Calculated properties

At the r2SCAN+rVV10 level, a randomly mixed alloy of Co0.048Hf0.952Se2 [No. 164] shows a volume of 24.8 A^3/atom.
According to r²SCAN, MnCo3Ge2 [No. 164] has a volume of 11.7 A^3/atom.
According to HSE06, TeO2 [Fdd2] has a volume of 16.4 A^3/atom. Experimentally, TeO2 (P41212) has a volume of 14.70 Å³/atom (diffraction).
At the r2SCAN+U level, Fe5V(PO4)6 [No. 1] shows a volume of 11.9 A^3/atom.